Computed values

Task: estimate the HSE06+D3(BJ) result for LuHBr2 (P63/mmc, hexagonal).
Answer: calculated bandgap 4.56 eV

Q: What does DFT (r2SCAN) give for SnCrAgS4 (Imma, orthorhombic) (at 600 K)?
A: The cubic anharmonic force as a percentage of the harmonic force at classical thermal displacements is 25, the 100 × τ_4ph⁻¹/τ_total⁻¹ for heat-carrying modes is 18 and the Wigner coherence term as a percentage of total κL is 12.

Task: estimate the DFT (r2SCAN) result for SnTi5 (P-62m, hexagonal).
Answer: unscreened free-electron (Drude) plasma energy 2.71 eV, minimum unscreened plasma energy over polarizations 2.20 eV, lowest-energy plasmon 17.18 eV, LSPR quality factor −ε′/ε″ (λ = 633 nm) 0.08, solar absorptance at zero transmittance 41 % and visible light transmittance of a 10 nm film 19 %

Task: estimate the r²SCAN + spin-orbit coupling result for cubic HfP2O7 (Pa-3, cubic).
Answer: spin-orbit-induced spin splitting in the valence band 0.00 meV, α (VB spin splitting) 0.00 eV Å, conduction-band spin-orbit splitting ΔSO 0.028 eV, conduction-electron spin splitting 0.00 meV and conduction band spin splitting parameter αc 0.00 eV Å

Task: estimate the r²SCAN+rVV10 result for Bi2OS2 (P4/nmm).
Answer: energy above the hull (EAH) 0.0 meV/atom, E_coh per atom 3.61 eV atom⁻¹, mass density 7.63 g/cm³ and formation energy per atom including spin-orbit coupling -0.640 eV atom⁻¹

Task: estimate the DFT (r2SCAN) result for Ga4HgP4Se (R3m, rhombohedral) (at 600 K).
Answer: median speed of the phonons responsible for heat conduction along the hardest heat-flow direction 1.7 km s⁻¹ and median τ of heat-carrying phonons along the direction of lowest κ 5.1 ps

Task: estimate the DFT (r2SCAN) result for Zn3Ag6Sr2 (R-3c, rhombohedral).
Answer: number of 4d electrons per silver atom in filled states 9.9, centroid of the occupied Ag 4d PDOS (EF = 0) -5.08 eV, number of 3d electrons per zinc atom in filled states 10 and centroid of the occupied Zn 3d PDOS (EF = 0) -7.59 eV

Task: estimate the r²SCAN+rVV10 result for brushite (CaHPO4·2H2O).
Answer: calculated Eg (nonpolar reference) 6.12 eV

Task: estimate the MVS result for Fe3Si (Fm-3m, cubic) (-0.8% uniaxial strain along [001]).
Answer: calculated bandgap 0.00 eV
Experimentally, unstrained Fe3Si (Fm-3m) has a band gap of 0 eV (metallic, no gap).

Task: estimate the r²SCAN+rVV10 result for Zn3Pb3SeTe5 (P3m1, trigonal) (remark: doubtful: it includes the strain energy of another functional's geometry).
Answer: formation energy -0.38 eV atom⁻¹

Task: estimate the DFT (r2SCAN) result for Ga2PtMgBa (Imm2, orthorhombic).
Answer: unscreened free-electron (Drude) plasma energy 4.21 eV, minimum unscreened plasma energy over polarizations 3.80 eV, lowest-energy plasmon 11.47 eV, LSPR quality factor −ε′/ε″ (λ = 633 nm) 0.53, solar absorptance at zero transmittance 38 % and visible light transmittance of a 10 nm film 29 %

Task: estimate the r²SCAN+rVV10 shifted to the HSE06 gap result for C14H12N4O5 (P-1, triclinic).
Answer: RI (long-wavelength limit) 2.02, ε∞ 4.10, n at 589 nm 2.43, Δn (long-wavelength limit) 0.924, birefringence at a wavelength of 589 nm 1.601 and direct absorption edge (α = 1 μm⁻¹) 2.34 eV

Task: estimate the r²SCAN+rVV10 result for HgAg2SiTe4 (I-42m, tetragonal).
Answer: electron mass m* in the basal (ab) plane 0.056 m_0 and effective mass of electrons along the crystallographic c axis 0.078 m_0

Task: estimate the PBEsol + spin-orbit coupling result for SnPd5P (P4/mmm, tetragonal).
Answer: (1/ρ)(dρ/dT) at 300 K 0.36 % per K, ρ(77 K) 3.5 micro-ohm cm, electrical resistivity ρ at 300 K of a 8 nm wire oriented along the most favourable of the three axes 34 micro-ohm cm, current-weighted electron mean free path at 300 K 9.1 nm, Drude lifetime τD at T = 300 K 13 fs and electronic contribution to the thermal conductivity at 300 K (Wiedemann–Franz law) 38 W/(m·K)

Q: What does r²SCAN+U give for ReNiAcO6 (P312, trigonal)?
A: The energy above the hull (EAH) is 40 meV/atom, the mass density is 7.56 g/cm³ and the formation energy per atom including spin-orbit coupling is -2.305 eV atom⁻¹.

Task: estimate the hybrid DFT (HSE06) result for Na8Bi3Nb4SbO24 (R3).
Answer: calculated bandgap 3.09 eV

Q: What does hybrid DFT (HSE06) give for RaO2 (C2/m)?
A: The calculated bandgap is 4.09 eV.

Task: estimate the rigid-ion Morse (force field) result for monoclinic ZrO2 (P21/c).
Answer: volume per atom 11.8 Å³/atom
As measured, it has a volume of 11.72 Å³/atom (diffraction).

Q: What does DFT (r2SCAN) give for CoNiCa2N2 (P42/mnm, tetragonal)?
A: The volume per atom is 14.7 Å³/atom.

Q: What does r²SCAN+rVV10 give for Na4CP2O7·2H2O (P-4, tetragonal)?
A: The mean atoms-in-molecules (AIM) charge on Na is 0.89 e, the mean atoms-in-molecules (AIM) charge on H is 0.62 e, the mean atoms-in-molecules (AIM) charge on C is -0.09 e, the mean atoms-in-molecules (AIM) charge on P is 3.63 e and the mean atoms-in-molecules (AIM) charge on O is -1.47 e.

Q: What does DFT (r2SCAN) give for SrGa3Al (I4mm)?
A: The plasma energy ħω_p is 4.56 eV, the vF,rms is 9.21 ×10⁵ m/s, the ρ0λ product is 23.3 ×10⁻¹⁶ Ω m², the minimum plasma frequency is 2.78 eV, the ħω_p (max) is 5.22 eV and the figure of merit ρλ along the optimal transport axis is 18.3 ×10⁻¹⁶ Ω m².

Task: estimate the DFT (r2SCAN) result for RhKO2 (R-3m, rhombohedral).
Answer: electron mass m* in the basal (ab) plane 1.2 m_0 and effective mass of electrons along the crystallographic c axis 1.9 m_0

Q: What does r²SCAN+U give for NiSi(BO3)2 (R-3) (temperature: 300) (remark: without scattering by spins)?
A: The maximum directional κL at 300 K from the r2SCAN+U phonon Boltzmann transport equation is 25.03 W/(m·K), the directionally averaged isotopically pure lattice thermal conductivity κ_lat at 300 K from the Boltzmann transport equation with r²SCAN+U is 23.47 W/(m·K), the lattice thermal conductivity along the a axis at 300 K from the Boltzmann transport equation with r2SCAN+U is 25.03 W/(m·K), the b-axis lattice thermal conductivity κl at T = 300 K from Boltzmann transport theory at the r²SCAN+U level is 25.03 W/(m·K) and the lattice thermal conductivity along the c axis at 300 K (BTE, r2SCAN+U) is 18.58 W/(m·K).

Task: estimate the hybrid DFT (HSE06) result for Rh3Tl2NaO8 (R3m, rhombohedral).
Answer: calculated bandgap 0.69 eV